First-principles data

## black P, -1.5% uniaxial strain along [100]
r2SCAN+D3(BJ) results
lattice constant a: 3.246 Å
lattice constant b: 10.63 Å
lattice constant c: 4.487 Å
density: 2.657 g/cm³
mean distance to the nearest neighbour: 2.195 Å
shortest distance from P to its first shell of neighbours: 2.195 Å
experiment: P (orthorhombic black phosphorus (A17), Cmce): a = 3.313, b = 10.473, c = 4.374 Å (neutron powder diffraction, on the paper's own axes); unstrained P (orthorhombic black, Cmce): density 2.69 g/cm³